Sn
Electron affinity: 1.11 eV

Sb
Electron affinity: 1.05 eV